{"compound": "Ni₃Se₂(011̄2) on a fcc Co(110) substrate", "method": "r²SCAN+rVV10", "ideal work of separation [J/m^2]": 3.04, "shortest interfacial contact distance [Å]": 2.42, "ΔΦ (Ni₃Se₂ relative to Co) [eV]": 0.320}
{"compound": "AsCa₃N", "space_group": "Pnma", "system": "La substituting for Ca, 4c site at fractional coordinates (0.01, 0.25, 0.04), growth optimized for forming this defect", "method": "r²SCAN with HSE06 band edges", "remark": "further charges may be stable", "formation energy with the Fermi level at midgap [eV]": -0.30}
{"compound": "AlLa₃MgO₈Sr", "space_group": "Amm2", "method": "r2SCAN", "remark": "signs depend on the cell's orientation", "piezoelectric constant d15 [pC/N]": 1.5, "piezoelectric constant d24 [pC/N]": 5.1, "piezoelectric constant d31 [pC/N]": 0.1, "piezoelectric constant d32 [pC/N]": 2.5, "piezoelectric constant d33 [pC/N]": -1.5}
{"compound": "BN/HfS₃ vdW heterojunction", "method": "r²SCAN+rVV10 with HSE06 band edges", "remark": "this method failed a lab check: barrier for holes", "Ev(HfS₃) - Ev(BN) [eV]": 0.123}
{"compound": "Ag2CrF8", "space_group": "P-1", "method": "r2SCAN", "modulus of rigidity [GPa]": 18.8, "Young's modulus [GPa]": 51.4, "Poisson coefficient": 0.37, "density [g/cm³]": 4.99, "bulk modulus of elasticity [GPa]": 60.5, "universal anisotropy": 6.2}
{"compound": "Ba₅Bi₂OS", "space_group": "P4/mmm", "method": "r²SCAN+rVV10", "modulus of rigidity [GPa]": 22.2, "Young's modulus [GPa]": 55.6, "Poisson coefficient": 0.25, "density [g/cm³]": 5.77, "bulk modulus of elasticity [GPa]": 37.4, "universal anisotropy": 0.10}
{"compound": "AsLaPdRhSn", "space_group": "P4/nmm", "method": "r2SCAN", "density of states at the Fermi level with spin-orbit coupling [per eV per atom]": 0.47}
{"compound": "Bi₂Te₃", "space_group": "P3̄c1", "method": "optB88-vdW", "cell volume per atom [Å3/atom]": 37.4, "measured": "Bi2Te3 (R-3m): volume 33.87 Å³/atom (diffraction)"}
{"compound": "Co₂NiY₃", "space_group": "P4/mmm", "method": "optB86b-vdW", "calculated band gap [eV]": 0.00}
{"compound": "Ba₃GeP₄", "space_group": "Pnma", "method": "r²SCAN+rVV10 shifted to the HSE06 gap", "calculated absorption onset relative to the band gap [eV]": 0.12, "direct optical absorption onset E_onset at 10 μm⁻¹ [eV]": 1.37, "589 nm absorption coefficient due to k-conserving transitions [per μm]": 25, "photovoltaic efficiency limit of a 0.5 μm film from direct optical transitions [%]": 28.9}
{"compound": "RhSF", "space_group": "P21/c", "method": "r2SCAN", "elastic stiffness constant C44 [GPa]": 65.7, "elastic stiffness constant C55 [GPa]": 39.2, "elastic stiffness constant C66 [GPa]": 62.5, "elastic stiffness constant C15 [GPa]": 15.1, "elastic stiffness constant C25 [GPa]": 4.7, "elastic stiffness constant C35 [GPa]": 23.5}
{"compound": "BaMoO₃(100) on an InAs(100) substrate", "method": "r²SCAN+rVV10", "remark": "this method failed a lab check: work of separation", "ideal work of separation [J/m^2]": 1.03}
{"compound": "InS₂Zr", "space_group": "P3̄m1", "method": "r2SCAN", "intraband plasma frequency [eV]": 4.01, "root mean square (RMS) electron velocity on the Fermi surface [×10⁵ m/s]": 5.88, "bulk resistivity × electron mean free path [×10⁻¹⁶ Ω m²]": 18.9, "lowest plasma frequency ωp [eV]": 2.50, "largest principal value of ωp [eV]": 4.59, "product of resistivity and electron mean free path along the most favourable axis [×10⁻¹⁶ Ω m²]": 14.7}
{"compound": "Pt₂RbSe₃", "space_group": "R3̄m", "method": "r²SCAN + spin-orbit coupling", "spin-splitting energy ΔE (VB) [meV]": 0.00, "coefficient α of the SOC-induced valence-band spin splitting [eV Å]": 0.00, "energy separation of the spin-split conduction bands [meV]": 0.00, "spin-splitting strength α in the conduction band [eV Å]": 0.00}
{"compound": "CuSi2P3", "space_group": "Cc", "system": "self-trapped hole", "method": "r2SCAN", "remark": "no self-trapped carrier was found", "polaron self-trapping energy [eV]": 0.00}
{"compound": "CaIn₂O₆Sn", "space_group": "R3̄", "method": "DSH", "calculated minimum direct band gap [eV]": 5.197}
{"compound": "CrF₆MnSb", "space_group": "C2/c", "method": "r²SCAN+U", "elastic stiffness constant C11 [GPa]": 47.8, "elastic stiffness constant C12 [GPa]": 42.4, "elastic stiffness constant C13 [GPa]": 35.3, "elastic stiffness constant C22 [GPa]": 119, "elastic stiffness constant C23 [GPa]": 60.4, "elastic stiffness constant C33 [GPa]": 59.6}
{"compound": "Co₂La₂S₅", "space_group": "Pnma", "method": "r²SCAN+rVV10", "magnetic moment [μ_B/atom]": 0.00}
{"compound": "Cu₂Ga₂LaPt", "space_group": "Cmmm", "method": "r2SCAN", "avg. Bader charge (La) [e]": 1.55, "avg. Bader charge (Pt) [e]": -1.26, "avg. Bader charge (Cu) [e]": -0.27, "avg. Bader charge (Ga) [e]": 0.12}
{"compound": "FeNi₄V", "space_group": "Cmmm", "system": "keeping the VFePd₄ lattice", "method": "PBEsol", "remark": "doubtful", "density of states N(E) averaged over approximately EF ± 0.4 eV [states/eV per atom]": 1.287, "Hill shear modulus [GPa]": 40.62, "Young's modulus E in the Hill approximation [GPa]": 89.36, "highest spin magnetic moment among all atomic sites [Bohr magnetons]": 2.701, "ν (Hill average)": 0.100, "polycrystalline longitudinal sound velocity [km/s]": 3.647}
{"compound": "HfTi2Ge", "space_group": "Cmcm", "method": "r2SCAN", "EFG Vzz (Hf) [×10²¹ V/m²]": -14.5, "asymmetry parameter of the electric field gradient at Hf": 0.04, "Hf quadrupolar coupling constant CQ (absolute value) [MHz]": 1180, "highest NQR transition frequency for Hf [MHz]": 253, "EFG Vzz (Ge) [×10²¹ V/m²]": -1.28, "asymmetry parameter of the electric field gradient at Ge": 0.36}
{"compound": "Br₆Cd₂Mn", "space_group": "P3̄1m", "method": "r²SCAN+U+rVV10", "energy above the convex hull [meV/atom]": 3, "density [g/cm³]": 4.98}
{"compound": "La4Si2O7S3", "space_group": "I41/amd", "system": "O vacancy, site 16h at 0 0.03 0.17", "method": "DD-RSH-CAM", "remark": "further charges may be stable", "transition level (0/2+) above Ev [eV]": 2.48, "transition level (0/2+) below Ec [eV]": 1.95}
{"compound": "Sc3ZrAs4", "space_group": "Cmmm", "method": "r2SCAN", "absorptive part of the interband relative permittivity at 0.5 eV": 5.4, "absorptive part of the interband relative permittivity at 0.75 eV": 6.1, "absorptive part of the interband relative permittivity at 1 eV": 8.6, "absorptive part of the interband relative permittivity at 1.25 eV": 8.5, "absorptive part of the interband relative permittivity at 1.5 eV": 9.3, "absorptive part of the interband relative permittivity at 2 eV": 11}